[BLYP] α-Pt2Si, (100) plane strained biaxially by -1.2%: lowest optical phonon at the zone centre (negative if imaginary) = 110.2 cm⁻¹
[HSE06] amorphous niobium-oxygen (28.6 at.% Nb and 71.4 at.% O), electrons trapped by the film itself, site-to-site average (remark: this method failed its lab check; a learned potential made the glass): effective correlation energy U (charge -1) = 0.09 eV
[r²SCAN+DMFT at 600 K with a fixed double counting, paramagnetic] MnLi6N4 (P-43m), double counting: fixed, bands: r2scan, kelvin: 600: paramagnet's gap by DMFT = 0.0 eV, paramagnet's largest lasting local moment along one axis by DMFT = 0.77 μB, largest instantaneous local moment along one axis by DMFT = 1.91 μB
[r2SCAN] AlAg4Sc (F-43m): lowest optical phonon at the zone centre (negative if imaginary) = -47.07 cm⁻¹
[r²SCAN+rVV10] C6H16CoN10O8 (P-1): elastic constant (C45) = -3.0 GPa, elastic constant (C46) = -3.6 GPa, elastic constant (C56) = 2.6 GPa
[r2SCAN] MgZrAl2 (P4/mmm): plasma frequency = 5.00 eV, rms Fermi velocity = 8.18 ×10⁵ m/s, resistivity times mean free path = 17.1 ×10⁻¹⁶ Ω m², lowest plasma frequency = 4.87 eV, highest plasma frequency = 5.26 eV, resistivity times mean free path along best axis = 16.4 ×10⁻¹⁶ Ω m²
[r2SCAN] MgZn3Al12 (P4/mmm): wavelength (dip in reflectance) = 700 nm, reflectance (dip in reflectance) = 79 %
[r2SCAN] GaPtPdSc (F-43m), (100) surface, outermost layer a half layer of PdPt, subsurface ScGa: tensile surface stress averaged over directions = 1.8 N/m
[PET-OMat-S (machine-learned potential)] Co5Ni3 (Cmmm): lowest optical phonon at the zone centre (negative if imaginary) = 139.6 cm⁻¹
[HSE06 + SOC] ThNF (R-3m), free carriers (electrons): Seebeck coefficient at 900 K (doping 1e+18 per cm³) = -723 μV/K, Seebeck coefficient at 900 K (doping 1e+19 per cm³) = -524 μV/K, Seebeck coefficient at 900 K (doping 1e+20 per cm³) = -326 μV/K, Seebeck coefficient at 900 K (doping 1e+21 per cm³) = -132 μV/K
[r²SCAN+U] Pu2Tl2Br7 (Cmmm): magnetisation = 0.32 T, spin polarisation at Fermi level = 100 %
[r²SCAN+rVV10] NaAuBr4·2H2O (Pnma): elastic constant (C44) = 1.9 GPa, elastic constant (C55) = 12.2 GPa, elastic constant (C66) = 7.4 GPa
[r2SCAN] CoNiO2 (C2/m): bulk modulus = 199 GPa
[r²SCAN shifted to the HSE06 gap] IrInSe3 (C2/m): calculated onset above band gap = 0.64 eV, onset of direct absorption at 10 per μm = 1.96 eV, direct absorption at 589 nm = 21 per μm, efficiency of an ideal solar cell 0.5 μm thick by direct absorption = 15.9 %
[r2SCAN] SnF4 (I41/amd): electron Frohlich coupling = 3.21, electron polaron binding = 166 meV, electron polaron mass = 0.95 m_e, hole Frohlich coupling = 8.64, mean longitudinal polar phonon = 49 meV
[r2SCAN] cubic antiperovskite Ca3GeO (Pm-3m), C substituting for O, 14.3% C: calculated widest gap near the Fermi level = 0.252 eV, calculated gap between filled and empty levels = 0.000 eV [measured: undoped Ca3GeO (Imma): band gap = 0.8 eV (powder, diffuse reflectance)]
[r²SCAN with the gap of HSE06, with independent particles] antifluorite Mg2Sn (Fm-3m): film's extinction coefficient k at 193 nm = 1.99, film's refractive index n at 193 nm = 0.40
[PBEsol] Cs4Au2PBi (Amm2): elastic Debye temperature = 87.89 K
[r2SCAN] BaMgAsF (P4/nmm): rms displacement along one axis at 298 K (Ba) = 0.100 Å, rms displacement along one axis at 298 K (Mg) = 0.097 Å, rms displacement along one axis at 298 K (As) = 0.092 Å, rms displacement along one axis at 298 K (F) = 0.114 Å
[r2SCAN] amorphous aluminum-oxygen (40 at.% Al and 60 at.% O), oxygen-site nitrogen (NO), site-to-site average (remark: the same calculation in HSE06 failed its lab check; a learned potential made the glass): transition level above valence band (+1/0) = 0.61 eV, transition level above valence band (0/-1) = 1.58 eV
[r²SCAN+rVV10] ScBaGe (P4/nmm): states at the Fermi level per eV per atom of its element (Ba 5d) = 0.50, states at the Fermi level per eV per atom of its element (Sc 3d) = 0.52, states at the Fermi level per eV per atom of its element (Ge 4s) = 0.005, states at the Fermi level per eV per atom of its element (Ge 4p) = 0.055
[r²SCAN+rVV10] SrPd4Bi12 (Im-3): volume = 28.5 Å³ per atom
[r²SCAN+rVV10] Sn2Y5Sb2 (Cmce): field gradient Vzz (Sn) = 10.6 ×10²¹ V/m², field gradient's asymmetry (Sn) = 0.14, field gradient Vzz (Sb) = -4.32 ×10²¹ V/m², field gradient's asymmetry (Sb) = 0.52, quadrupole coupling size (Sb) = 56.7 MHz, highest NQR line (Sb) = 16.2 MHz
[r²SCAN+rVV10] MnBaSe2 (P21/c), at a temperature of 300 K: frequency below which heat is carried in 100 nm grains (50%) = 41 cm-1, frequency below which heat is carried in 100 nm grains (90%) = 109 cm-1
[r²SCAN+U] CsPuHCl6 (P1): band centre from the valence band top (filled shells, H 1s) = -5.51 eV, electrons per atom (filled shells, Cl 3p) = 5.4, band centre from the valence band top (filled shells, Cl 3p) = -1.34 eV
[PET-MAD-S 1.6 (machine-learned potential)] Pb2CdSnTe4 (I4/mmm): energy of formation = -0.42 eV per atom
[r²SCAN+rVV10 with HSE06 band edges] ZrSe3 (P21/m), selenium-site chlorine (ClSe), Wyckoff 2e, fractional coordinates (0.74, 0.25, 0.45), defect formation energy minimized over allowed chemical potentials (remark: further charges may be stable): formation energy with Fermi level at valence band top (charge +1) = -0.05 eV, formation energy with Fermi level at valence band top (charge 0) = 0.94 eV
[r²SCAN+rVV10] IrO2(110)/CuPN2(101) junction: shortest distance across = 1.46 Å, interface dipole = 0.97 eV
[PET-MAD-S 1.6 (machine-learned potential)] Al6As5Sb (P3m1): bulk modulus = 65 GPa
[r2SCAN] PtScGe (Pnma): colour CIELAB (L*) = 71, colour CIELAB (a*) = 2, colour CIELAB (b*) = -1, colour CIELAB (C*) = 2
[r²SCAN+rVV10 with HSE06 band edges] Bi6TeO12 (R-3), tellurium-site iron (FeTe) (remark: further charges may be stable): transition level above valence band (-2/-3) = 1.51 eV, transition level below conduction band (-2/-3) = 2.01 eV, transition level above valence band (-3/-5) = 2.76 eV
[r²SCAN with HSE06 band edges] ordered Ge0.5Si0.5S2 (I-4, no. 82), Dy-for-Ge substitution, in the growth environment that most promotes this defect (remark: further charges may be stable): formation energy with Fermi level in mid gap = 1.82 eV